Computed values

Crystal	Symmetry	Case	Theory	Remark	Result	lab value
melt-quenched amorphous Hf$_{0.42}$Al$_{0.29}$Zr$_{0.2}$La$_{0.09}$O$_{x}$	-	-	DFT-r2SCAN	a learned potential made the glass	DC dielectric constant 17.6	-
RuP2O7	P-1	-	DFT-r2SCAN	-	mean atomic volume 12.6 Å^3/atom	-
Ba$_{2}$O$_{10}$P$_{2}$U	C2/m	+1.5% biaxial strain in the (100) plane	PET-MAD-S 1.6 (machine-learned potential)	-	mean atomic volume 15.9 Å^3/atom	unstrained Ba2O10P2U (C2/m): volume = 15.35 Å³/atom (293 K, diffraction)
AgCrTiS$_{4}$	Cm, no. 8	-	r2SCAN and PBEsol+U	-	11 component of the elastic stiffness tensor in Voigt notation 67.8 GPa; 12 component of the elastic stiffness tensor in Voigt notation 34.2 GPa; 13 component of the elastic stiffness tensor in Voigt notation 47.7 GPa; 22 component of the elastic stiffness tensor in Voigt notation 143 GPa; 23 component of the elastic stiffness tensor in Voigt notation 41.2 GPa; 33 component of the elastic stiffness tensor in Voigt notation 108 GPa	-